Computed values

Q: What does r2SCAN give for Ni1 Ru1 Sb2 Ti2 (space group I-42d, tetragonal)?
A: The r²SCAN energy gap without spin-orbit interaction is 0.48 eV.

Q: What does r2SCAN give for La2OSe2 (space group P21/c)?
A: The r²SCAN energy gap without spin-orbit interaction is 2.50 eV.

Q: What does r2SCAN give for Au1 In1 S3 Sn1 (space group Cmcm, orthorhombic)?
A: The r²SCAN energy gap without spin-orbit interaction is 0.96 eV.

Experimentally, F3 La1 (P-3c1) has a band gap of 10.0 eV (approximate value).
Q: What does r2SCAN give for F3 La1 (space group P6_3/mmc, hexagonal)?
A: The r²SCAN energy gap without spin-orbit interaction is 6.76 eV.

Q: What does r2SCAN give for Ag2 Cs1 S4 Ta1 (space group Ama2, orthorhombic)?
A: The r²SCAN energy gap without spin-orbit interaction is 2.49 eV.

Task: estimate the r2SCAN result for Br4 Ca2 Cl3 Cs3 (space group Immm, orthorhombic).
Answer: r²SCAN energy gap without spin-orbit interaction 5.47 eV

Q: What does r2SCAN give for dolomite-type SrSn(BO3)2?
A: The r²SCAN energy gap without spin-orbit interaction is 4.62 eV.

Task: estimate the r2SCAN result for C14H15NO5S (space group Cc, monoclinic).
Answer: r²SCAN energy gap without spin-orbit interaction 2.94 eV

Q: What does r2SCAN give for Au1 Cl1 (space group P4_2/ncm, tetragonal)?
A: The r²SCAN energy gap without spin-orbit interaction is 2.13 eV.

Q: What does r2SCAN give for Cs4 S11 Ta2 (space group Pca2_1, orthorhombic)?
A: The r²SCAN energy gap without spin-orbit interaction is 2.01 eV.

Task: estimate the r2SCAN result for Ac2 Na1 O6 Ta1 (space group P2_1/c, monoclinic).
Answer: r²SCAN energy gap without spin-orbit interaction 4.72 eV

Q: What does r2SCAN give for Ag3 Hf1 Na1 Se4 (space group P-43m, cubic)?
A: The r²SCAN energy gap without spin-orbit interaction is 1.58 eV.

Task: estimate the r2SCAN result for Li3Y2ScTe6 (space group C2/m).
Answer: r²SCAN energy gap without spin-orbit interaction 1.13 eV

Task: estimate the r2SCAN result for C14H20N2O3 (space group C2).
Answer: r²SCAN energy gap without spin-orbit interaction 4.06 eV

Task: estimate the r2SCAN result for K2YNb5O15 (space group P4/mbm).
Answer: r²SCAN energy gap without spin-orbit interaction 2.39 eV

Q: What does r2SCAN give for C16H17ClN4OS (space group P-1, triclinic)?
A: The r²SCAN energy gap without spin-orbit interaction is 3.09 eV.

Q: What does r2SCAN give for Ce2 O9 P2 (space group Cmce, orthorhombic)?
A: The r²SCAN energy gap without spin-orbit interaction is 2.01 eV.

Task: estimate the r2SCAN result for Br3 Na1 (space group Pnma, orthorhombic).
Answer: r²SCAN energy gap without spin-orbit interaction 2.40 eV

Task: estimate the r2SCAN result for Ge4 Li10 O16 Zn3 (space group P1, triclinic).
Answer: r²SCAN energy gap without spin-orbit interaction 3.96 eV

Q: What does r2SCAN give for Br4 S2 Tl2 U1 (space group C2/m, monoclinic)?
A: The r²SCAN energy gap without spin-orbit interaction is 1.25 eV.

Q: What does r2SCAN give for As1 Cu2 K1 S3 (space group P-1, triclinic)?
A: The r²SCAN energy gap without spin-orbit interaction is 1.39 eV.

Q: What does r2SCAN give for Au2 F8 Zn1 (space group P2_1/c, monoclinic)?
A: The r²SCAN energy gap without spin-orbit interaction is 2.31 eV.

Task: estimate the r2SCAN result for RbK3Tl4Br8 (space group R-3m).
Answer: r²SCAN energy gap without spin-orbit interaction 3.60 eV

In the lab, Pd1 Se1 (B34, P42/m) shows a band gap of 0.2 eV (polycrystal, thermal gap, n-type).
Task: estimate the r2SCAN result for Pd1 Se1 (space group P4_2/mbc, tetragonal).
Answer: r²SCAN energy gap without spin-orbit interaction 0.35 eV

Q: What does r2SCAN give for Bi25 O40 V1 (space group C2, monoclinic)?
A: The r²SCAN energy gap without spin-orbit interaction is 2.35 eV.

When Zr0.5Ti0.5O2 (alloy, Pbcn) is measured, the band gap is 3.65 eV (diffuse reflectance at room temperature).
Task: estimate the r2SCAN result for ordered Zr0.5Ti0.5O2 (space group I4_1md, tetragonal).
Answer: r²SCAN energy gap without spin-orbit interaction 2.75 eV

Q: What does r2SCAN give for Ac1 O3 Sc1 (space group Imma, orthorhombic)?
A: The r²SCAN energy gap without spin-orbit interaction is 4.61 eV.

Task: estimate the r2SCAN result for Cs3RbAu2P2 (space group Pm).
Answer: r²SCAN energy gap without spin-orbit interaction 0.90 eV

Task: estimate the r2SCAN result for Rb6SrCl8 (space group Fm-3m).
Answer: r²SCAN energy gap without spin-orbit interaction 5.81 eV

Task: estimate the r2SCAN result for Cu1 I1 P4 Se3 (space group Cmce, orthorhombic).
Answer: r²SCAN energy gap without spin-orbit interaction 1.15 eV

Task: estimate the r2SCAN result for Mo2 P7 Sr5 (space group P-1, triclinic).
Answer: r²SCAN energy gap without spin-orbit interaction 0.69 eV

Q: What does r2SCAN give for BiScV2O8 (space group P-3m1)?
A: The r²SCAN energy gap without spin-orbit interaction is 3.04 eV.